Task: estimate the r²SCAN+U result for orthorhombic MnTa2O6 (No. 60).
Answer: largest magnetic moment from the spin density integrated over an atomic sphere 4.13 μB and altermagnetic stabilisation energy, min E_other − min E_AM -4.7 meV per magnetic atom

Q: What does r2SCAN meta-GGA give for tetragonal Nb2NiPt9 (No. 123)?
A: The largest magnetic moment from the spin density integrated over an atomic sphere is 1.08 μB.

Task: estimate the r2SCAN meta-GGA result for monoclinic TiCoZn2 (No. 11).
Answer: largest magnetic moment from the spin density integrated over an atomic sphere 1.46 μB

Q: What does r2SCAN meta-GGA give for monoclinic SrNbF6 (No. 5)?
A: The largest magnetic moment from the spin density integrated over an atomic sphere is 0.48 μB.

Q: What does r2SCAN meta-GGA give for FeGaAl (Pmmm)?
A: The largest magnetic moment from the spin density integrated over an atomic sphere is 1.92 μB.

Q: What does r2SCAN meta-GGA give for V2Ni3Ru3 (Pmmm)?
A: The largest magnetic moment from the spin density integrated over an atomic sphere is 0.23 μB.

Q: What does r²SCAN+U give for orthorhombic NaLiNpO4 (No. 74)?
A: The largest magnetic moment from the spin density integrated over an atomic sphere is 0.91 μB and the altermagnetic stabilisation energy, min E_other − min E_AM is -0.5 meV per magnetic atom.

Q: What does r2SCAN meta-GGA give for CeIrGe3 (I4mm)?
A: The largest magnetic moment from the spin density integrated over an atomic sphere is 0.97 μB.
In the lab, CeIrGe3 (I4mm) shows an ordered moment of 0.62 μB (for Ce, 1.5 K, powder neutron diffraction).